DFT results

Task: estimate the r²SCAN result for Bi2ZrO5 (Pnma, No. 62) (remark: has imaginary modes).
Answer: ion-clamped dielectric constant 6.70, index of refraction (n) 2.59, birefringence 0.181, electronic zero-frequency reflectivity R(0) 0.196, electronic polarizability volume 16.7 Å³ per formula unit and highest polar LO phonon frequency 636 1/cm

Task: estimate the PBEsol result for V5Pd (Cmmm, No. 65).
Answer: bulk elastic modulus 207 GPa

Task: estimate the r²SCAN result for a (110)-oriented surface of Ca2Ir2Ge (C2/c, No. 15) (top layer Ca, then Ir).
Answer: work function 2.75 eV

Task: estimate the r2SCAN+rVV10 shifted to the HSE06 gap result for Cs2PbBr6 (Fm-3m, No. 225).
Answer: n(0) 2.08, ion-clamped dielectric constant 4.34, index of refraction at 589 nm 2.17, threshold energy for direct absorption of 1 per micrometer 1.48 eV, calculated optical absorption onset relative to Eg 0.36 eV and threshold energy for direct absorption of 10 per micrometer 2.31 eV

Q: What does r2SCAN+rVV10 give for C10H9ClN2O (P-1)?
A: The me* is 3.30 mₑ.

Q: What does r²SCAN give for Pt3InGa2 (P21/m, No. 11)?
A: The interband ε2 at 3 eV is 14 and the interband ε2 at 5 eV is 8.2.

Task: estimate the MACE-MPA-0 (machine-learned potential) result for a (100)-oriented surface of ordered ZnS0.8Se0.2 (I-4m2, No. 119) (slab thickness = 7.7 Å).
Answer: specific surface energy 0.40 J/m^2

Task: estimate the MS-B86bl result for Al-site In (next to 6 Al, 3 Co, 2 Ni and 3 Rh) in RhCoNiAl3 (P3m1, No. 156) (dopant: In, 5.56%) (remark: doubtful).
Answer: cell spin magnetic moment 8.357 Bohr magnetons

Task: estimate the r²SCAN result for the (132) surface of Y2Zn5Si (Cmcm).
Answer: specific surface energy 1.29 J/m^2

Task: estimate the r2SCAN+U result for Er8Mn3Mo5O28 (C2, No. 5) (remark: 4f moments left out; the magnetic order is undecided).
Answer: largest site-resolved magnetic moment 3.93 Bohr magnetons, magnetization 0.00 T and energy gain of the FM state over the most stable alternative spin configuration -1 meV per magnetic atom

Q: What does r2SCAN+rVV10 give for C5H8ClN3 (C2/m, No. 12)?
A: The pressure coefficient of the band gap dE_g/dP is -8.1 meV/GPa, the calculated volume deformation potential of the band gap aV is 0.12 eV, the calculated slope of the minimum direct gap vs. ln(V/V0) is -0.17 eV and the hydrostatic bulk modulus is 14.6 GPa.

Task: estimate the r2SCAN with HSE06 band edges result for O-site C in orthorhombic dibarium silicate (Pnma, No. 62) (4c site (0.49, 0.25, 0.58)).
Answer: number of unpaired electrons per defect of charge -2 0.00

Task: estimate the HSE06 with spin–orbit coupling result for CaBi2O4 (Imma, No. 74).
Answer: carrier concentration n = p in the undoped material at 900 K 1.7e+15 per cm³

Q: What does r²SCAN give for the (010) surface of Ca3SiN3F (C2/c) (ending in 2 Ca over 2 N, from the bulk band edges)?
A: The surface electron affinity is -0.46 eV.

Q: What does r²SCAN give for LaRh5As2 (Immm, No. 71)?
A: The resistivity × MFP, worst axis is 25.7 ×10⁻¹⁶ Ω m².

Task: estimate the r²SCAN result for LaNiPdGa2 (P4/nmm, No. 129).
Answer: mean Bader effective charge QB of La 1.54 e, mean Bader effective charge QB of Ni -0.74 e, mean Bader effective charge QB of Pd -0.72 e and mean Bader effective charge QB of Ga -0.04 e

Task: estimate the r2SCAN+rVV10 result for C18H14Cl4N2O6 (P-1).
Answer: calculated direct band gap 2.32 eV

Q: What does r2SCAN+rVV10 give for Ca7SeBr12 (R-3)?
A: The me* is 0.82 mₑ.

Task: estimate the r²SCAN result for IrAuSn4 (P4/mmm, No. 123).
Answer: shortest Ir–Sn bond length 2.78 angstrom and shortest Au–Sn bond length 2.87 angstrom

Q: What does r2SCAN+rVV10 give for C16H12Ca3N2O16 (P-1)?
A: The energy spacing of the two uppermost valence bands is 0.02 eV.

Task: estimate the r2SCAN+U result for molybdic oxide (MoO3) (P4/nmm, No. 129).
Answer: atomic volume 14.2 Å^3/atom
In experiments on MoO3 (Pnma), the volume is 12.68 Å³/atom (diffraction).

Q: What does r2SCAN+rVV10 give for Gd3CI3 (P21/m, No. 11)?
A: The elastic constant C44 is 23.5 GPa, the elastic constant C55 is 22.7 GPa, the elastic constant C66 is 29.0 GPa, the elastic constant C15 is -0.3 GPa, the elastic constant C25 is 0.6 GPa and the elastic constant C35 is 1.1 GPa.

Q: What does r2SCAN+rVV10 give for AgGaTeSe (Cc, No. 9)?
A: The elastic constant C11 is 82.6 GPa, the elastic constant C12 is 35.2 GPa, the elastic constant C13 is 47.6 GPa, the elastic constant C22 is 83.1 GPa, the elastic constant C23 is 47.6 GPa and the elastic constant C33 is 64.2 GPa.

Task: estimate the r2SCAN+rVV10 with HSE06 band edges result for the AlSb(110)/rhombohedral GeTe(11-20) heterointerface.
Answer: conduction-band offset (AlSb minus GeTe) 0.55 eV

Q: What does SevenNet-l3i5 (machine-learned potential) give for HfCuNiAl (F-43m, No. 216)?
A: The polycrystalline longitudinal sound velocity is 3.858 km/s, the polycrystalline transverse sound velocity is 1.341 km/s and the Debye temperature from elastic constants is 186.6 K.

Q: What does r²SCAN give for Hf3VFe8 (R3m, No. 160) (remark: metallic, and in good metals electrons carry most of the heat)?
A: The bulk modulus divided by modulus of rigidity is 1.65, the P-wave velocity VP is 5.19 km/s, the transverse sound velocity is 3.01 km/s, the Debye sound velocity vD is 3.34 km/s, the ΘD is 412 K and the κph,min is 1.1 W/(m K).

Task: estimate the r²SCAN result for V2NiPt3 (Pmm2, No. 25).
Answer: zz component of the Ni electric-field-gradient tensor in its principal axis system 1.28 ×10²¹ V/m², asymmetry parameter of the electric field gradient at Ni 0.77, magnitude of the Ni quadrupole coupling constant 5.03 MHz and maximum nickel nuclear quadrupole resonance (NQR) frequency 2.75 MHz

Q: What does r²SCAN give for TiW6Cr (P4/mmm, No. 123)?
A: The zz component of the Ti electric-field-gradient tensor in its principal axis system is 0.50 ×10²¹ V/m², the asymmetry parameter of the electric field gradient at Ti is 0.00, the magnitude of the Ti quadrupole coupling constant is 3.00 MHz and the maximum titanium nuclear quadrupole resonance (NQR) frequency is 0.642 MHz.

Task: estimate the PBEsol+DMFT result for BaAgCrTe3 (P21/m).
Answer: largest long-lived d-shell local moment in the paramagnetic state 3.399 Bohr magnetons and maximum equal-time d-shell moment 3.596 Bohr magnetons

Task: estimate the SG4 result for InSiS3 (C2/m, No. 12).
Answer: hole effective mass (harmonic mean over directions) 1.143 mₑ

Q: What does r²SCAN give for Y2CuZn (P4/mmm, No. 123)?
A: The Y 4d orbital occupancy per atom is 2.4, the Y 4d-band center vs. EF (occupied states) is -1.91 eV, the Cu 3d orbital occupancy per atom is 9.7, the Cu 3d-band center vs. EF (occupied states) is -3.18 eV, the Zn 3d orbital occupancy per atom is 9.9 and the Zn 3d-band center vs. EF (occupied states) is -7.29 eV.

Q: What does r²SCAN give for CrB-type strontium monogermanide (Cmcm, No. 63)?
A: The phonon energy at which the cumulative resistivity at 77 K reaches 50% of its total is 14 meV.